Simulation summary

GGA-PBEsol predicts that tetragonal TaW₂Mo₄ [No. 107] has a K0 of 283 GPa.
In experiments on NaNiO2 (C2/m), the bulk modulus is 119.6 GPa (monoclinic Jahn-Teller distorted layered, 290 K, high-pressure neutron powder diffraction). r2SCAN+D3 predicts that O'3-NaNiO₂ has a K0 of 137 GPa.
r²SCAN predicts that Ni3Rh4Ge [I4/mmm] has a K0 of 222 GPa.
r2SCAN+U predicts that triclinic FeS₂O₆ [No. 2] has a K0 of 34 GPa.
r²SCAN predicts that rhombohedral Ba₂Mg₃In [No. 166] has a K0 of 26 GPa.
r²SCAN gives tetragonal NaEuMo₂O₈ [No. 82] a K0 of 78 GPa.
GGA-PBEsol predicts that hexagonal ZnWN₂ [No. 194] has a K0 of 289 GPa.
r²SCAN predicts that orthorhombic Ca₂MnAs₂ [No. 72] has a K0 of 54 GPa.
r2SCAN+rVV10 predicts that monoclinic Sr₂AlGeP [No. 11] has a K0 of 39 GPa.
r²SCAN gives cubic CuMnCr₄Se₈ [No. 216] a K0 of 76 GPa.
r²SCAN gives Ba4Bi3O10 [I4/mmm] a K0 of 109 GPa.
r2SCAN+rVV10 predicts that Ba5RhBi2 [Pbam] has a K0 of 28 GPa.
r²SCAN predicts that tetragonal Ta₅Mo [No. 123] has a K0 of 213 GPa.
r²SCAN gives MnAl3 [I4/mmm] a K0 of 92 GPa.
DFT-LDA gives rhombohedral CsBiSTe [No. 160] a K0 of 37 GPa.
GGA-PBEsol gives tetragonal Nb₃Tc₄In₂ [No. 139] a K0 of 162 GPa.
r2SCAN+U gives gamagarite (Ba₂FeV₂O₈(OH)) a K0 of 82 GPa.
r²SCAN gives tetragonal Sc₃CoZn₂ [No. 123] a K0 of 87 GPa.
MACE-MPA-0 (machine-learned potential) gives tetragonal Ba₂Ca₂As₂O [No. 139] a K0 of 39 GPa.
MACE-MPA-0 (machine-learned potential) predicts that hexagonal U₃Fe₂NiAl₃ [No. 189] has a K0 of 115 GPa.
r2SCAN+U gives triclinic Co₃Fe₄(PO₄)₆ [No. 2] a K0 of 124 GPa.
GGA-PBEsol gives CuMgZnAlS4 [I-4] a K0 of 77 GPa.
r²SCAN predicts that cubic YSc₆S₈ [No. 225] has a K0 of 90 GPa.
r²SCAN predicts that Co3ScO6 [C2/m] has a K0 of 177 GPa.